Task: estimate the PET-OMat-S (machine-learned potential) result for Pd7Ge (Fm-3m) ((001) biaxial strain, ε = +2.4%).
Answer: volume 15.4 Å3/atom

Task: estimate the DFT-LDA result for TlMoO4 (Cmmm) (remark: doubtful: it includes the strain energy of another functional's geometry).
Answer: formation energy -1.64 eV atom⁻¹

Task: estimate the r2SCAN, intrinsic part, bands filled at 300 K result for TaTe5 (Cmcm).
Answer: intrinsic spin Hall conductivity calculated with r²SCAN 182 ħ/e S/cm and unconventional spin Hall conductivity (r²SCAN, spin polarisation along the spin flow) 100 ħ/e S/cm

Q: What does optB88-vdW give for a hafnium dopant on a niobium site in Al2NbTi3C2 (P3m1) (1 out of 4)?
A: The DOS near EF (about ±0.4 eV) is 0.412 states/eV per atom.

Task: estimate the r2SCAN+rVV10 result for Na3BaSr2Sb3 (Amm2) (at 600 K).
Answer: frequency at which the normalised accumulated lattice thermal conductivity reaches 50% 43 cm⁻¹ and frequency at which the normalised accumulated lattice thermal conductivity reaches 90% 81 cm⁻¹

Q: What does r2SCAN meta-GGA give for Nb9Te8 (P1)?
A: The C24 is 11.3 GPa and the C35 is -3.0 GPa.

Q: What does r2SCAN meta-GGA give for CaPd4Zn2In (R-3m)?
A: The volume is 16.5 Å3/atom.

Q: What does a Pourbaix diagram (r2SCAN, with tabulated energies of ions and oxides) give for Co2Mn3As5 (P6_3/mmc) (pH: 7)?
A: The ΔG_pbx (pH 7, 0 V) is 0.42 eV atom⁻¹, the atomic fraction lost to dissolution or gas evolution at pH 7 and 0 V (excluding O and H) is 30 % and the volume ratio of oxygen-containing solid products to the parent phase at pH 7 and 0 V is 0.0.

Task: estimate the r2SCAN meta-GGA result for Ga2CoHf6 (P-62m).
Answer: magnetic moment 0.04 Bohr magnetons per atom

Q: What does r2SCAN+rVV10 give for PuK2RbI6 (R3)?
A: The size of the spin moment per plutonium atom with spin-orbit interaction included is 4.76 Bohr magnetons and the net spin magnetic moment including spin–orbit interaction is 4.87 μB per formula unit.

Task: estimate the HSE06 hybrid DFT result for NiCo5Ir (100) (I4mm) (slab thickness = 5.1 Å) (remark: doubtful: it includes the strain energy of another functional's geometry).
Answer: surface energy γ 2.12 J m-2

Task: estimate the r2SCAN+rVV10 result for a (10-1) slab of palladium dinitrate (Pd(NO3)2) (P2_1/c) (top layer half a plane of O, then N, O, half a plane of O, half a plane of O, Pd, N, O, half a plane of O and 2 O).
Answer: outward shift δz of outer O atoms with respect to mid-slab -0.52 Å

Q: What does r2SCAN meta-GGA give for Ga2Pd3Ba2 (C2/m)?
A: The principal EFG component Vzz at the Ba site is -17.4 ×10²¹ V/m², the (Vxx − Vyy)/Vzz at the Ba site is 0.41, the absolute value of the nuclear quadrupole coupling constant of barium is 99.5 MHz, the highest Ba NQR frequency is 51.1 MHz, the principal EFG component Vzz at the Ga site is 6.73 ×10²¹ V/m² and the (Vxx − Vyy)/Vzz at the Ga site is 0.27.

Task: estimate the r2SCAN meta-GGA result for Pd2NiAs2 (Ibam).
Answer: plasma frequency ωp 4.52 eV, Fermi-surface rms average of vF 5.55 ×10⁵ m/s, bulk resistivity × electron mean free path 14.6 ×10⁻¹⁶ Ω m², ħω_p,min 3.64 eV, largest principal plasma frequency 5.39 eV and electrical resistivity times electron mean free path (ρ·λ) for transport along the best axis 10.6 ×10⁻¹⁶ Ω m²

Q: What does r2SCAN+rVV10 with HSE06 band edges give for the NiAl(110)–monolayer ZrS3 interface (remark: the sheet didn't stay whole; this method failed a lab check: a barrier's change between two contacts, against spectra)?
A: The Schottky barrier height for electrons is 0.252 eV and the Schottky barrier height for holes is 1.77 eV.

Q: What does r2SCANh give for hexagonal perovskite Ta4Ba5O15?
A: The computed E_gap is 4.45 eV.
In the lab, Ta4Ba5O15 (P-3m1) shows a band gap of 4.5 eV (powder, diffuse reflectance).

Q: What does r2SCAN meta-GGA give for Zr2Hf3MgN6 (C2/m)?
A: The DOS at EF with SOC is 0.18 per eV per atom and the E_coh (SOC) is 6.82 eV atom⁻¹.

Q: What does r2SCAN+rVV10 with HSE06 band edges give for orthorhombic GeAsSe(001) with an orthorhombic BiVO4(010) overlayer?
A: The valence band offset ΔEv (positive if lower in GeAsSe) is -1.69 eV.

Q: What does r2SCAN with spin–orbit coupling give for electron transport in TaCuO3 (Pnma) (remark: The undoped crystal's own electrons and holes change the coefficient by 10 μV/K or more up to 10¹⁹ per cm³ at 900 K, and the second set's often at heavier doping and lower temperature too. Those values hang on the gap, and on giving electrons and holes the same relaxation time. r2SCAN usually makes a gap too narrow. HSE06 gives these bands a gap of 2.03 eV)?
A: The thermopower at 600 K for a doping level of 1e+18 cm⁻³ is -702 μV/K, the thermopower at 600 K for a doping level of 1e+19 cm⁻³ is -509 μV/K, the thermopower at 600 K for a doping level of 1e+20 cm⁻³ is -317 μV/K and the thermopower at 600 K for a doping level of 1e+21 cm⁻³ is -140 μV/K.

Q: What does HSE06 hybrid DFT give for ReTl2OCl5 (I4mm)?
A: The computed E_gap is 1.95 eV.

Q: What does DFT (PBEsol) give for Zr4SiN5 (R-3m) (under an applied pressure of 2 GPa)?
A: The DOS near EF (about ±0.2 eV) is 0.341 states/eV per atom.

Q: What does r2SCAN+D3(BJ) give for Hf2WPd (Cmmm)?
A: The volume is 17.9 Å3/atom.

Task: estimate the r2SCAN meta-GGA result for GaPt3Ca2 (R-3m).
Answer: PDOS(EF) of calcium 3d orbitals per eV per atom of Ca 0.23, PDOS(EF) of platinum 5d orbitals per eV per atom of Pt 0.23, PDOS(EF) of gallium 4s orbitals per eV per atom of Ga 0.054 and PDOS(EF) of gallium 4p orbitals per eV per atom of Ga 0.44

Task: estimate the r2SCAN meta-GGA result for LuGaO3 (P63cm).
Answer: pressure derivative of the band gap 25.3 meV/GPa, computed dE_g/d ln V -4.62 eV, computed direct-gap volume deformation potential aV -4.62 eV and bulk modulus under hydrostatic loading 182 GPa